Calculated properties

Calculations on Ca2ZnAsN [P21/m] (at 300 K) with DFT-r2SCAN yield a percentage ratio of third-order to harmonic forces under classical thermal sampling of 19, a percentage of the inverse lifetime of heat-carrying phonons due to four-phonon collisions of 5 and a percentage of lattice thermal conductivity from wave-like tunnelling of 4. With DFT-r2SCAN, we obtain for Mo₂Nb₂Hf [Cmcm] an EFG Vzz (Hf) of -6.33 ×10²¹ V/m², a Hf-site field-gradient asymmetry parameter of 0.14, a Hf quadrupolar coupling constant CQ (absolute value) of 515 MHz and a position of the highest-frequency peak in the hafnium NQR spectrum of 110 MHz. Experimentally, Al2GaN3 (alloy, P63mc) has a band gap of 4.87 eV (film, optical transmittance and reflectance). With DD-r²SCANH, we obtain for Al₂GaN₃ [P3m1] (-2% biaxial strain in the (0001) plane) a calculated VBM–CBM gap of 4.91 eV. Experiment gives unstrained MgSiO3 (R-3) a highest zone-centre phonon of 802 cm⁻¹ (powder, 293 K, Raman spectroscopy). Calculations on MgSiO3 [C2/m] (+2.4% biaxial strain in the (001) plane) with DFT-r2SCAN (remark: without LO-TO splitting) yield a highest phonon wavenumber at q = 0 (without LO–TO splitting) of 1034 1/cm. With HSE06+BSE, we obtain for C₆H₄ClN₃ [P-1] (at 0.5 GPa) an exciton binding energy (lowest direct state) of 1.283 eV and a lowest dipole-allowed exciton energy of 2.653 eV. With DFT-r2SCAN, we obtain for GaCoY [Pnma] a bulk modulus B0 of 80 GPa. Calculations on the (1 0 2) surface of BaGeAs₂ [I-42d] with DFT-r2SCAN yield a surface energy γ of 0.54 J m-2. With DFT-r2SCAN, we obtain for ZrLaN₂ [P4/mmm] a Debye temperature from elastic constants of 518.0 K. Calculations on TcCuO₄ [P3₁21] (temperature: 300) with Boltzmann equation in r²SCAN+U yield an average phonon linewidth-to-frequency ratio at 300 K from the Boltzmann transport equation with r2SCAN+U of 39.3 %. Calculations on the (111) surface of NiGaCr4Se8 [F-43m] (ending in Ga over 4 Se, from the bulk band edges) with DFT-r2SCAN yield a surface electron affinity of 5.60 eV. With PET-OMat-S (machine-learned potential), we obtain for Y2In [P63/mmc] (+2.4% uniaxial strain along [1-100]) a lowest ω_opt(Γ) (< 0 if imaginary) of 62.36 1/cm. With r²SCAN+rVV10 with HSE06 band edges, we obtain for Se_Hg in Zn₃HgSe₄ [Pmn2₁] (in the growth that favours it most) (remark: further charges may be stable) a formation energy with the Fermi level at midgap of 1.41 eV. Calculations on CdHg2ZnTe4 [I-4] (+1.6% biaxial strain in the (001) plane) with DFT-PBEsol yield a strain energy of 2.057 meV/atom and an average in-plane stress (tensile positive) of 0.667 GPa. With r²SCAN+rVV10, we obtain for HgCd₄S₂Se₃ [R3m] a volume per atom of 27.1 Å3/atom. Calculations on Ge vacancy in MgGeN2 [Cm] (site 2a at 0.75 0 0.27) with DFT-HSE06 (remark: further charges may be stable) yield a transition level (-1/-3) above Ev of 2.39 eV and a transition level (-1/-3) below Ec of 0.37 eV. With PET-OMat-S (machine-learned potential), we obtain for NiMn₄Ta₅ [P4/mmm] (at 16 GPa) a volume per atom of 13.5 Å3/atom.